First-principles data

At the HSEsol level, W2VNb [Cmmm, #65] shows a volume of 15.2 Å³/atom.
According to r²SCAN, tetragonal scheelite bismuth orthovanadate has a volume of 12.7 Å³/atom. As measured, BiVO4 (Pbcn) has a volume of 13.51 Å³/atom (diffraction).
According to r2SCAN+rVV10, HfYB4 [P6/mmm, #191] has a volume of 10.9 Å³/atom.
According to r2SCAN+rVV10, K2EuCuCl6 [I4/mmm] has a volume of 27.3 Å³/atom.
According to r²SCAN, NpYb2O6 [P42/mnm, #136] has a volume of 14.1 Å³/atom.
According to GGA-PBEsol, wolframite-type NiMoO4 [P2/c] (+1.6% uniaxial strain along [010]) has a volume of 10.3 Å³/atom.
According to r²SCAN, fcc iron [Fm-3m, #225] has a volume of 12.1 Å³/atom. In the lab, Fe (Fm-3m) shows a volume of 11.89 Å³/atom (diffraction).
According to optPBE-vdW, RbIn2 [Imma] has a volume of 36.0 Å³/atom.
At the HSE level, NiAs-type SnPt [P63/mmc, #194] shows a volume of 20.2 Å³/atom. Experimentally, it has a volume of 19.91 Å³/atom (diffraction).
According to GFN1-xTB (tight binding), ordered Sn0.25Si0.75 [P-3m1, #164] ([0001] axis strained uniaxially by +3%) has a volume of 24.4 Å³/atom.
According to r2SCAN+rVV10, Nd5B4C4Se2S3 [Cmce, #64] has a volume of 16.7 Å³/atom.
According to r2SCAN+rVV10, chalcopyrite silver aluminum disulfide has a volume of 21.0 Å³/atom. Experimentally, AgAlS2 (I-42d) has a volume of 20.80 Å³/atom (diffraction).
At the MACE-MPA-0 (machine-learned potential) level, B1 plutonium monoantimonide shows a volume of 31.0 Å³/atom. In experiments on it, the volume is 30.15 Å³/atom (diffraction).
At the r2SCAN+rVV10 level, a random alloy of Ge0.625V0.375S [Pnma] shows a volume of 18.5 Å³/atom.
According to r2SCAN+rVV10, Ca3BiI3 [Pm-3m] has a volume of 36.8 Å³/atom.
According to r²SCAN, CuLa2 [Cmcm, #63] has a volume of 28.5 Å³/atom.
According to r²SCAN, ordered CsZn1.5Cd2.5PAs2 [Fmm2, #42] has a volume of 25.7 Å³/atom.
According to HISS, WZn2CuAs4 [I-42m, #121] has a volume of 22.4 Å³/atom.
According to GGA-PBEsol, MoTiGe2Si2 [Amm2, #38] ([001] axis strained uniaxially by +2%) has a volume of 14.5 Å³/atom.
According to r2SCAN+U, TaNiCu2O6 [P1, #1] has a volume of 10.3 Å³/atom.
According to r²SCAN, In2SrP2 [R-3m, #166] has a volume of 26.5 Å³/atom. Experiment gives In2SrP2 (P63/mmc) a volume of 25.86 Å³/atom (90 K, diffraction).
According to r2SCAN+D3(BJ), Ga7AlSe5S3 [P3m1] (+1.5% biaxial strain in the (0001) plane) has a volume of 23.9 Å³/atom.
At the HSE level, TiTaCu2 [P2/m] shows a volume of 15.0 Å³/atom.
At the r2SCAN+rVV10 level, C17H18O [P-1, #2] shows a volume of 8.6 Å³/atom.